First-principles data

We ran r²SCAN on Ca$_6$MgIn$_5$ (space group Cmmm) and found that its Ca 3d partial density of states at the Fermi level per eV per Ca atom is 0.35, its In 5s partial density of states at the Fermi level per eV per In atom is 0.042 and its In 5p partial density of states at the Fermi level per eV per In atom is 0.55.
We ran r2SCAN+U+rVV10 on NiTeF$_2$ (space group R-3m) and found that its cell volume per atom is 18.6 Å3/atom.
When ScMgHfFe (space group P4mm) is calculated with r2SCAN+SOC, the scandium orbital moment m$_{orb}$ for S ∥ c is -0.002 μB, the iron orbital moment m$_{orb}$ for S ∥ c is 0.034 μB and the orbital magnetic moment of scandium with spins along the a axis is -0.001 μB.
We ran SevenNet-l3i5 (machine-learned potential) on lead metaantimonate (space group P-31m) and found that its cell volume per atom is 15.3 Å3/atom. Measurements on it find a volume of 14.54 Å³/atom (diffraction).